Within an estimate of Ce³⁺'s light (PBEsol ΔSCF and a learned potential's force constants, scaled to measurement), Li$_4$CaMg$_2$Ge$_2$N$_6$ in P$\bar{1}$ is found to have an estimated energy of Ce³⁺'s 5d-4f emission of 1.89 eV.
Y$_2$Be$_2$SiO$_7$ in P$\bar{4}$2$_1$m was studied in an estimate of Ce³⁺'s light (PBEsol ΔSCF and a learned potential's force constants, scaled to measurement), where its estimated energy of Ce³⁺'s 5d-4f emission equals 3.12 eV.